First-principles data

Compound; Space group; System; experimental value; Theory; Remark; Theoretical band gap [eV]
ZrSiC2; R3m, #160; uniaxial [0001] strain of +0.75%; -; HSE06@PBE; -; 1.76
rutile germania; -; -; band gap = 4.68 eV (rutile, 10 K, optical absorption); r²SCAN; -; 2.51
KHoTi2O6; Pbcm, #57; -; -; HSE; 4f levels left out; 4.19
ScHfNiIr5; P4/mmm, #123; -; -; r²SCAN; -; 0.00
KAg3F3; C2/m, #12; -; -; HSE; -; 0.00
CaCuGa; Pnma, #62; -; -; r²SCAN; -; 0.00
Pb3Sb2Se5Br2; P-3m1, #164; -; -; HSE06+D3; -; 0.84
ordered CoGe0.25Si0.75; R3, #146; uniaxial [0001] strain of +1%; -; HSE; -; 0.00
FeRuP8; C2; -; -; HSE; -; 1.82
D03 Cu3Al; -; under an applied pressure of 10 GPa; -; GGA-PBE; -; 0.00
Ir2N; Fm-3m, #225; -; -; GGA-PBEsol; -; 0.00
Ba4CdS5; I4/m, #87; -; -; HSE; -; 2.94
ordered Sr0.5Ca0.5S2; I422, #97; -; -; HSE06+D3; -; 2.24
GaBP2; P3m1, #156; under an applied pressure of 3 GPa; -; LDA; -; 0.17
Pb2LuSbO6; Fm-3m, #225; -; -; DD-r2SCANH with spin-orbit coupling; -; 3.84
SiO2; P6322; -1.2% biaxial strain in the (10-10) plane; unstrained SiO2 (amorphous, fused silica): band gap = 8.9 eV; HSE06@PBE; -; 7.27
Ba8Hf7TiO24; C2/m; -; -; HSE; -; 4.43
rock-salt lithium fluoride; -; under an applied pressure of 3 GPa; LiF (Fm-3m) at ambient pressure: band gap = 13.6 eV (direct); GLLB-SC; -; 15.41
Cu2SiSe3; Cc; -; -; HSE; -; 1.49
lithium cyanide (LiCN); R3m, #160; -; -; r²SCAN; -; 5.25
3C-gallium(III) phosphide; -; -; band gap = 2.26 eV (300 K); GW (G0W0@r2SCAN); -; 2.42
LiCoWCl6; P321, #150; -; -; r2SCAN+U+rVV10; -; 2.47
NbReO6; P1, #1; -; -; r2SCAN+U; -; 1.55
ordered AlP0.5As0.5; P3m1, #156; +1.2% (0001) biaxial strain; -; GW (G0W0@PBE); -; 2.39
ordered Ge0.5Si0.5O2; C2221, #20; +0.5% (010) biaxial strain; -; HSE06+D3(BJ); -; 6.31
Na2MgSe2; Ibam, #72; uniaxial [001] strain of -2.4%; -; PBE0; -; 3.82
brucite (MgH2O2); -; +2% (0001) biaxial strain; -; HSE06@PBE; -; 6.19
Sr2CaTeO6; P21/c; -; band gap = 3.75 eV (monoclinic double perovskite, ceramic, UV-vis diffuse reflectance); HSE; -; 5.39
Pb4MnO5; P21/m, #11; -; -; r2SCAN+U; -; 1.02
magnesium metagermanate (MgGeO3); C2/m, #12; (1 0 0) surface plane, 21.3 Å thin film; bulk MgGeO3 (Pbca): optical gap = 5.68 eV (polycrystal, 295 K, diffuse reflectance); GGA-PBEsol; -; 2.10
SnCdSe2; R-3m, #166; -; -; GGA-PBEsol; -; 0.00
Mg4TlSb2As; P4/mmm, #123; -; -; HSE; -; 0.69